{"formula": "ZrCl", "case": "2D form, bilayer, one layer rotated by 180°, Cl directly above Zr", "xc": "LDA", "adhesion energy between the two layers [J m⁻²]": 0.199}
{"formula": "RhTlCs2F6", "sg": "#225", "xc": "r2SCAN", "crystallographic density D_x [g/cm^3]": 5.81, "energy above the convex hull of competing phases [meV/atom]": -41, "cohesive energy [eV/atom]": 3.83}
{"formula": "ordered Mg0.5Zn0.5O", "sg": "#8", "case": "biaxially strained by +1% in the (010) plane", "xc": "HSE06@PBE", "calculated lowest direct band-gap energy E_dir [eV]": 3.510, "measured": "Mg0.5Zn0.5O (alloy, P63mc): band gap = 4.5 eV (film)"}
{"formula": "Mg6TiAlB4", "sg": "P-6m2", "xc": "r²SCAN, for the best-conducting or the mean polarisation", "lowest plasmon resonance energy (max-conductivity or avg. polarization) [eV]": 7.64}
{"formula": "K2CdSe2O6", "sg": "#166", "xc": "an independent-particle absorption spectrum (r²SCAN, shifted to HSE06's gap)", "optical birefringence at 589 nm": 0.155, "n(589 nm)": 1.80, "calculated optical absorption edge minus bandgap [eV]": 0.21}
{"formula": "InAl3P4", "sg": "I-42m", "xc": "HSE06@PBE", "calculated lowest direct band-gap energy E_dir [eV]": 2.392}
{"formula": "HfLi2I6", "sg": "#148", "xc": "DD-r²SCANH with spin-orbit coupling", "E_g^dir − E_g (DD-r2SCANH) [eV]": 0.09}
{"formula": "Zr8Zn", "sg": "P-62m", "xc": "r²SCAN+rVV10", "crystallographic density D_x [g/cm^3]": 6.65, "cohesive energy [eV/atom]": 5.46, "electronic DOS g(E_F) [per eV per atom]": 1.031}
{"formula": "Hf2LaKS6", "sg": "#123", "xc": "PBEsol", "harmonic mean of the directional hole effective masses [m₀]": 0.685}
{"formula": "1T-Sc2CCl2", "sg": "P-3m1", "case": "sheet, 1 layer", "xc": "LDA", "energy of cleavage [J m⁻²]": 0.1}
{"formula": "Pt2Si(10-10) surface", "sg": "#189", "case": "11.2 Å slab", "xc": "vdW-DF2", "density of states within about 0.2 eV of the Fermi energy [states/eV per atom]": 0.280}
{"formula": "K2Tl2Al3F13", "sg": "P21/m", "xc": "r²SCAN+rVV10", "crystallographic density D_x [g/cm^3]": 4.65, "energy above the convex hull of competing phases [meV/atom]": 23}
{"formula": "Al2InP2Sb", "sg": "#119", "xc": "PBEsol", "K_0 [GPa]": 67}
{"formula": "zinc-blende AlAs", "sg": "F-43m", "case": "+3% uniaxial strain along [110]", "xc": "PBEsol on HSE06 bands + spin-orbit coupling", "direction-averaged μ_e at 300 K [cm2/V·s]": 445.9, "electron mobility μ_e in the loading direction at T = 300 K [cm2/V·s]": 761.4, "electron mobility μ_e at 300 K averaged over directions normal to the stress axis [cm2/V·s]": 288.1, "μ_p at 300 K (isotropic average) [cm2/V·s]": 319.1, "hole mobility parallel to the applied stress at 300 K [cm2/V·s]": 160.6, "mean hole mobility transverse to the applied stress at 300 K [cm2/V·s]": 398.3, "measured": "unstrained AlAs (F-43m): hole mobility = 200 cm²/(V s) (291 K); unstrained AlAs (cubic, F-43m): electron mobility = 180 cm²/(V s) (300 K)"}
{"formula": "thortveitite-type Cd2As2O7(110) surface", "case": "16.4 Å slab", "xc": "PBE", "E_vac − E_CBM [eV]": 5.3}
{"formula": "KGa2I2Br5", "sg": "P1", "xc": "evGW0 from r²SCAN", "minimum vertical QP gap in eigenvalue-only self-consistent GW with fixed W (evGW0) [eV]": 5.76}
{"formula": "Li2Co2P3O11", "sg": "#1", "xc": "r²SCAN+U", "crystallographic density D_x [g/cm^3]": 3.01}
{"formula": "Na2RhH3", "sg": "Immm", "xc": "r2SCAN", "ρ_ph(300 K) along the best-conducting direction (r2SCAN) [μΩ-cm]": 5.39, "ratio of the largest to the smallest principal resistivity calculated with r2SCAN": 75.69, "phonon-limited resistivity at 77 K from the Ziman formula (r2SCAN) [μΩ-cm]": 1.15, "temperature coefficient of resistivity (TCR) due to electron-phonon scattering at 300 K [% per K]": 0.46, "Drude relaxation time at 300 K (r2SCAN) [fs]": 42.7, "r2SCAN plasma frequency [eV]": 3.59}
{"formula": "NF8Br", "sg": "#8", "xc": "HSE06", "calculated minimum vertical gap between the valence and conduction bands [eV]": 5.68}
{"formula": "ordered Hf0.5Ti0.5Si", "sg": "#123", "xc": "PBEsol", "in-plane ρλ product [10⁻¹⁶ Ω m²]": 37.10, "c-axis resistivity scaling figure of merit (ρ_0λ) [10⁻¹⁶ Ω m²]": 34.42}
{"formula": "CdZnGe2P4", "sg": "I-4", "xc": "HSE06", "net spin moment [μ_B/atom]": 0.0}
{"formula": "Pt2Pa3P3", "sg": "#160", "xc": "r2SCAN", "crystallographic density D_x [g/cm^3]": 12.27, "energy above the convex hull of competing phases [meV/atom]": 22, "cohesive energy [eV/atom]": 6.33}
{"formula": "MgO", "sg": "Fm-3m", "case": "+2% biaxial strain in the (110) plane, other dimensions held", "xc": "PBE0@PBE", "calculated E_g [eV]": 6.7, "measured": "unstrained MgO (Fm-3m): band gap = 7.8 eV (direct)"}
{"formula": "ZnNaF3", "sg": "#221", "xc": "PBEsol", "Hill-averaged shear modulus G_H [GPa]": 31.28, "E_Hill [GPa]": 83.24, "second-order elastic constant C11 [GPa]": 145.1, "second-order elastic constant C12 [GPa]": 50.17, "second-order elastic constant C44 [GPa]": 23.52}
{"formula": "CaCl2F8", "sg": "#124", "xc": "PBE0", "V/N [Å^3/atom]": 16}
{"formula": "RuLi2O4", "sg": "#7", "xc": "HSE06", "calculated E_g [eV]": 2.6}
{"formula": "Cr2NiMnO6", "sg": "#146", "xc": "PBE+U", "formation enthalpy [eV/atom]": -2.0}
{"formula": "BeCr2P", "sg": "#11", "case": "spin-restricted", "xc": "r2SCAN", "modulus of elasticity in shear [GPa]": 116, "Young's modulus [GPa]": 297}
{"formula": "CrB-type CaSi", "sg": "Cmcm", "case": "at 6 GPa", "xc": "PET-MAD-S 1.6 (machine-learned potential)", "V/N [Å^3/atom]": 22, "measured": "CaSi (Cmcm) at ambient pressure: volume = 24.22 Å³/atom (diffraction)"}
{"formula": "GaNi2MgGe", "sg": "#156", "xc": "r2SCAN", "V/N [Å^3/atom]": 14}
{"formula": "K4H3Cl", "sg": "#221", "xc": "PET-OMAD-S (machine-learned potential)", "V/N [Å^3/atom]": 26}
{"formula": "NiCu2O3", "sg": "#59", "xc": "r2SCAN", "crystallographic density D_x [g/cm^3]": 6.63, "cohesive energy [eV/atom]": 4.35}